Calculated properties

We ran PBE0@PBE on ordered AlP0.5Sb0.5 (11-20) (space group R3m) (16.6 Å film) and found that its surface electron affinity is 3.73 eV.
We ran DFT-r2SCAN on LaMg2H7 (space group P4_12_12) and found that its ρ_calc is 3.30 g/cm³, its E_compound − E_competing phases is 12 meV per atom and its atomisation energy per atom is 2.79 eV atom⁻¹. Experiment gives it a density of 3.349 g/cm³.
When RuOs3Al4 (space group Im-3m) is calculated with LAK, the average DOS within approximately ±0.4 eV of the Fermi level is 0.660 states/eV per atom and the OsAl–RuAl mixing energy (Pm-3m endmembers as reference) is 0.911 meV per atom.
We ran DFT-PBE on Sr3Al2Ge2 (space group Immm) and found that its mean atomic volume is 28.6 Å^3/atom.
When zinc blende gallium phosphide (at 1 GPa) is calculated with vdW-DF2, the m_h* (harmonic average over directions) is 0.213 m0. In experiments on GaP (F-43m) at ambient pressure, the hole mass is 0.6 m_e (single value).
We ran optB86b-vdW on NbSeS (space group R3m) and found that its ρ_calc is 5.46 g/cm³ and its D(E_F) is 0.95 per eV per atom.
We ran DFT-r2SCAN on VMnAs2 (space group Pmc2_1) and found that its ρ_calc is 6.43 g/cm³, its E_compound − E_competing phases is 37 meV per atom, its atomisation energy per atom is 3.93 eV atom⁻¹ and its D(E_F) is 0.42 per eV per atom.
When WMoN (space group R3m) is calculated with DFT (LDA), the E_f is -0.47 eV atom⁻¹.
We ran DFT-r2SCAN on Sr3Cu3Zn (space group R3m) and found that its E_f is -0.10 eV atom⁻¹.
When ordered W0.5Mo2.5Pt (space group P-4m2) is calculated with DFT-PBEsol, the lowest ω_opt(Γ) (< 0 if imaginary) is 92.65 cm⁻¹.
We ran PBE+D3(BJ) on a 2D slab of Janus SnSSe (space group P3m1) (4 layers) and found that its cleaving energy is 0.37 J/m^2.
We ran DFT-PBEsol on Na3Y2LuS6 (space group C2/m) and found that its E_f is -1.88 eV atom⁻¹.
We ran DFT-HSE06 on Cs4MoO4(O2) (space group C2) and found that its calculated min. direct gap is 2.53 eV.
We ran PBEsol+DMFT at 1200 K with a fixed double counting, paramagnetic on Fe2Co (space group I4/mmm) (double counting: fixed, kelvin: 1200) and found that its PM-state E_gap (DMFT) is 0.0 eV, its largest long-lived local moment of the paramagnet along a single axis from dynamical mean-field theory is 2.1 μ_B and its largest single-axis instantaneous local moment from dynamical mean-field theory is 2.45 μ_B.
When AlB2-type zirconium diboride (space group P6/mmm) is calculated with PET-OMat-S (machine-learned potential), the lowest ω_opt(Γ) (< 0 if imaginary) is 448.0 cm⁻¹.
We ran DFT (LDA) on rock-salt BaTe (space group Fm-3m) and found that its static dielectric constant ε_0 is 12.7.
We ran r2SCAN+rVV10 on cubic perovskite cesium magnesium fluoride and found that its highest zone-centre vibrational wavenumber excluding the longitudinal-optical (LO) shift is 316 cm⁻¹, its position of the strongest IR band is 277 cm⁻¹, its relative contribution of the strongest band to the total infrared intensity is 88 %, its integrated intensity of the strongest infrared band is 1121 km/mol per formula unit and its total IR intensity per unit volume is 17.54 km/mol per Å³.
When zinc blende Si0.5Ge0.5 (at 1 GPa) is calculated with GW (G0W0 from PBE), the calculated E_g (direct) is 2.358 eV.
We ran DFT (LDA) on gamma-InSe (space group R3m) (remark: doubtful: the gap is so narrow that the bands may be crossed or inverted) and found that its calculated E_g (direct) is 0.100 eV. Experimentally, it has a smallest direct gap of 1.35 eV (rhombohedral).
When ordered CuTe0.25S0.75 (space group P-3m1) is calculated with r2SCAN+rVV10, the ħω_p (largest principal component) is 4.03 eV and the ħω_p,max − ħω_p,min is 1.51 eV.
We ran DFT-PBE on CsInO2 (space group P63/mmc) (at 8 GPa) and found that its m_h* (harmonic average over directions) is 0.886 m0.
When a 2D slab of HfSSe (space group Cm) (1 layer) is calculated with r2SCAN+D3(BJ), the cleaving energy is 0.32 J/m^2.
We ran DFT-PBEsol on rock-salt ZrC (space group Fm-3m) (at 16 GPa) and found that its average DOS within approximately ±0.2 eV of the Fermi level is 0.147 states/eV per atom, its polycrystalline shear modulus in the Voigt-Reuss-Hill approximation is 194.2 GPa, its Young's modulus (Voigt–Reuss–Hill average) is 478.7 GPa, its elastic modulus C11 is 634.0 GPa, its elastic modulus C12 is 130.9 GPa and its elastic modulus C44 is 163.1 GPa. When ZrC (Fm-3m) at ambient pressure is measured, the shear modulus is 172 GPa (single crystal, 298 K, carbon-deficient, C/Zr 0.89-0.94). When ZrC (cubic, Fm-3m) at ambient pressure is measured, the Young's modulus is 407 GPa (polycrystal, 293 K) and the C44 is 159.3 GPa (single crystal, 298 K). When ZrC (rock salt, Fm-3m) at ambient pressure is measured, the C11 is 472 GPa (single crystal) and the C12 is 98.7 GPa (single crystal).
When TiAgCuAl (space group P4mm) is calculated with MACE-MPA-0 (machine-learned potential), the elastic modulus C44 is 81.62 GPa, the Poisson's ratio from the Hill-averaged bulk and shear moduli is 0.320, the longitudinal sound velocity v_l (polycrystalline) is 5.281 km/s, the polycrystalline shear wave velocity is 2.719 km/s and the θ_D from the mean sound velocity is 365.2 K.
We ran optB88-vdW on dibarium nitride (space group R-3m) (+3% biaxial strain in the (0001) plane) and found that its mean atomic volume is 34.8 Å^3/atom. In experiments on unstrained Ba2N (R-3m), the volume is 35.03 Å³/atom (293 K, diffraction).
When NiFe2SnS6 (space group P-3m1) is calculated with DFT-r2SCAN, the ρ_calc is 3.86 g/cm³, the E_compound − E_competing phases is 28 meV per atom and the atomisation energy per atom is 3.99 eV atom⁻¹.
We ran DFT-PBE on Al2AsSb (space group P-4m2) (+2% biaxial strain in the (001) plane) and found that its mean atomic volume is 27.7 Å^3/atom.
When magnesium metaphosphate (space group C2/c) is calculated with r2SCAN+rVV10, the mean atomic volume is 11.6 Å^3/atom.
When TiTc2Al2 (space group I4/mmm) is calculated with DFT-PBEsol, the ρ_calc is 6.90 g/cm³ and the D(E_F) is 0.96 per eV per atom.
When vanadium(III) chloride (space group R-3) is calculated with DFT-r2SCAN, the mean atomic volume is 24.9 Å^3/atom. Measurements on it find a volume of 22.62 Å³/atom (diffraction).
We ran r2SCAN+U on iron(III) niobate (space group C2/m) and found that its mean atomic volume is 11.2 Å^3/atom. When FeNbO4 (C2/m) is measured, the volume is 12.11 Å³/atom (diffraction).
When Sr3Al2Si3 (space group P-62m) is calculated with DFT-r2SCAN, the ρ_calc is 3.05 g/cm³, the E_compound − E_competing phases is 95 meV per atom, the atomisation energy per atom is 3.71 eV atom⁻¹ and the D(E_F) is 0.30 per eV per atom.